Simulation summary

Q: What does GGA-PBEsol give for Al4OsNi3 (Im-3m)?
A: The linear CTE α_avg (300 K) is 9.986 ppm/°C, the overall Grueneisen parameter (T = 300 K) is 1.903, the molar heat capacity at constant pressure and 300 K is 182.56 J/(mol K) and the entropy S at T = 298.15 K is 206.08 J/(mol K).

Task: estimate the PET-OMAD-S (machine-learned potential) result for hcp zirconium (Zr) (4.5 GPa).
Answer: frequency of the lowest Γ-point optical mode (negative values denote imaginary frequencies) 58.01 cm-1, linear CTE α_avg (300 K) 6.229 ppm/°C, overall Grueneisen parameter (T = 300 K) 1.018, molar heat capacity at constant pressure and 300 K 24.17 J/(mol K) and entropy S at T = 298.15 K 38.23 J/(mol K)
When Zr (P63/mmc) at ambient pressure is measured, the Grüneisen parameter is 0.9 (high-temperature harmonic limit, corrected to fixed volume, thermal expansion and bulk modulus) and the standard entropy is 39 J/(mol K) (298.15 K, evaluated compilation). When Zr (hexagonal, P63/mmc) at ambient pressure is measured, the linear thermal expansion coefficient is 5.8 10⁻⁶/K (273 to 373 K). When Zr (α, P63/mmc) at ambient pressure is measured, the heat capacity is 25.2 J/(mol K) (300 K).

Task: estimate the PET-OMAD-S (machine-learned potential) result for MgY2B6 (R-3m).
Answer: linear CTE α_avg (300 K) 7.507 ppm/°C, overall Grueneisen parameter (T = 300 K) 1.293, molar heat capacity at constant pressure and 300 K 158.85 J/(mol K) and entropy S at T = 298.15 K 128.52 J/(mol K)

Task: estimate the PBEsol, harmonic result for LaAlGe (lanthanum aluminum germanide) (I41md) (element: Ge).
Answer: edge ratio ν_high/ν_low of the lowest-frequency vibrational band gap calculated with PBEsol (1 if no gap opens) 1.65, ZPE (PBEsol) 32.4 meV per atom, harmonic lattice entropy at 298 K from PBEsol phonons 101.1 J/(mol K), mean vibration frequency ⟨ω⟩ of germanium atoms with the PBEsol functional 151 cm-1, average force constant of the Ge atoms from DFT-PBEsol 123 N/m and one-dimensional root mean square displacement of germanium atoms at 0 K (PBEsol) 0.0432 Å

Task: estimate the a learned potential, quasi-harmonic to first order, at constant pressure, on a structure that the potential relaxed and DFT didn't result for Zr3RhTe3 (P63/m).
Answer: heat capacity at constant pressure at 300 K by a learned potential 169.4 J/(mol K)

Task: estimate the a learned potential, harmonic, on a structure that the potential relaxed and DFT didn't result for Al2Li2SeSCl4 (C2).
Answer: upper edge divided by lower edge of the lowest-frequency gap in the phonon spectrum computed with a machine-learning force field (1 without a gap) 1.2, zero-point energy from a machine-learned potential 44.3 meV per atom and vibrational contribution to the entropy at T = 298 K (ML potential) 291 J/(mol K)

Q: What does PBEsol, harmonic, at constant volume give for MnTb2N3 (Immm)?
A: The vibrational heat capacity at 298 K from PBEsol harmonic phonon calculations is 120.0 J/(mol K).

Q: What does GGA-PBEsol give for WSi (P-6m2)?
A: The frequency of the lowest Γ-point optical mode (negative values denote imaginary frequencies) is 329.8 cm-1, the linear CTE α_avg (300 K) is 4.380 ppm/°C, the α_⊥c(300 K) is 0.918 ppm/°C, the CTE ∥ c at 300 K is 11.31 ppm/°C, the overall Grueneisen parameter (T = 300 K) is 1.197 and the molar heat capacity at constant pressure and 300 K is 43.90 J/(mol K).

Q: What does PET-OMAD-S (machine-learned potential) give for KYO2 (R-3m)?
A: The frequency of the lowest Γ-point optical mode (negative values denote imaginary frequencies) is 102.2 cm-1, the linear CTE α_avg (300 K) is 14.41 ppm/°C, the α_⊥c(300 K) is 6.975 ppm/°C, the CTE ∥ c at 300 K is 29.29 ppm/°C, the overall Grueneisen parameter (T = 300 K) is 1.555 and the molar heat capacity at constant pressure and 300 K is 88.12 J/(mol K).

Task: estimate the PET-OMAD-S (machine-learned potential) result for InKTe2 (I4/mcm).
Answer: frequency of the lowest Γ-point optical mode (negative values denote imaginary frequencies) 45.97 cm-1, linear CTE α_avg (300 K) 20.79 ppm/°C, α_⊥c(300 K) 16.47 ppm/°C, CTE ∥ c at 300 K 29.41 ppm/°C, overall Grueneisen parameter (T = 300 K) 0.910 and molar heat capacity at constant pressure and 300 K 99.36 J/(mol K)

Task: estimate the r²SCAN, harmonic, at constant volume result for Cs2KTiF6 (I4/mmm).
Answer: constant-volume heat capacity at 298 K (r2SCAN, harmonic approximation) 225 J/(mol K)

Q: What does GGA-PBEsol give for pyrite-type ruthenium diselenide (RuSe2) (4.5 GPa)?
A: The frequency of the lowest Γ-point optical mode (negative values denote imaginary frequencies) is 138.0 cm-1, the linear CTE α_avg (300 K) is 5.958 ppm/°C, the overall Grueneisen parameter (T = 300 K) is 1.467, the molar heat capacity at constant pressure and 300 K is 68.46 J/(mol K) and the entropy S at T = 298.15 K is 77.70 J/(mol K).
In the lab, RuSe2 (Pa-3) at ambient pressure shows a linear thermal expansion coefficient of 8.87 10⁻⁶/K (powder, 298 K, X-ray diffraction) and a heat capacity of 69.87 J/(mol K) (298.15 K, adiabatic calorimetry). In the lab, RuSe2 (pyrite type, Pa-3) at ambient pressure shows a standard entropy of 81.6 J/(mol K) (298 K).